## antifluorite dilithium oxide
DFT-LDA results
volume: 7.7 Å³ per atom
measured: volume = 8.18 Å³/atom (diffraction)

## CsFeSnS3 (space group Fmm2)
r2SCAN+rVV10 results
volume: 27.4 Å³ per atom

## aluminium oxide hydroxide (AlO(OH)) (space group Pmn2_1)
HSE results
volume: 7.0 Å³ per atom
measured: volume = 7.05 Å³/atom (diffraction)

## cubic perovskite CsCdF3 (space group Pm-3m), gap: HSE06, wavelength: 589, thickness: 500
an independent-particle absorption spectrum (r2SCAN, shifted to HSE06's gap) results
theoretical height of the onset of absorption above the band gap: 1.30 eV
spread of the onset of absorption between polarisations: 0.00 eV

## Mg2ScO2(BO3) (space group P2/m)
GGA-PBE results
volume: 10.3 Å³ per atom

## Mo2SbP (space group P-6m2), on the lattice of Mo2AsP
r²SCAN results
density of states within about 0.2 eV of the Fermi level: 0.466 states/eV per atom
mean Fermi velocity: 5.532 10⁵ m/s
Drude plasma energy (mean over directions): 5.329 eV
Drude plasma energy (in the basal plane): 4.962 eV
Drude plasma energy (along c): 5.995 eV
resistivity times mean free path, ρλ (mean over directions): 10.52 10⁻¹⁶ Ω m²

## Li2MgO2 (space group P-3m1)
r²SCAN results
bulk modulus: 117 GPa

## RbLu2OF5 (space group P3m1)
HSE results
theoretical band gap: 7.07 eV

## VIrSi (space group Pnma)
r²SCAN results
density: 10.69 g/cm³
energy above competing phases: -119 meV/atom
cohesive energy: 6.29 eV/atom
states at Fermi level: 0.07 per eV per atom

## K2MgCl4 (space group I4/mmm)
GGA-PBEsol results
energy of formation: -1.98 eV per atom

## TlZr2O5F (space group Cm)
r2SCANh results
theoretical band gap: 4.01 eV

## V3BN (space group Cmcm)
r²SCAN results
energy of formation: -0.91 eV per atom

## CoTe2 (space group P-3m1)
r2SCAN+rVV10 results
density: 7.74 g/cm³
energy above competing phases: 21 meV/atom
cohesive energy: 3.50 eV/atom
states at Fermi level: 0.45 per eV per atom
measured: CoTe2 (marcasite, Pnnm): density = 8 g/cm³ (from X-ray cell), cohesive energy = 3.1 eV per atom (atomization enthalpy at 298 K, emf cell)

## Zn8Se3STe4 (space group I-4m2)
Stillinger-Weber (force field) results
transverse speed of sound in a polycrystal: 2.457 km/s
elastic Debye temperature: 279.2 K

## Zr2Ni (space group I4/mcm), +1.2% uniaxial strain along [100]
DFT-LDA results
density of states within about 0.2 eV of the Fermi level: 1.031 states/eV per atom

## LiPtSn4 (space group I4/mcm)
r²SCAN results
density: 8.52 g/cm³
cohesive energy: 3.66 eV/atom
states at Fermi level: 0.33 per eV per atom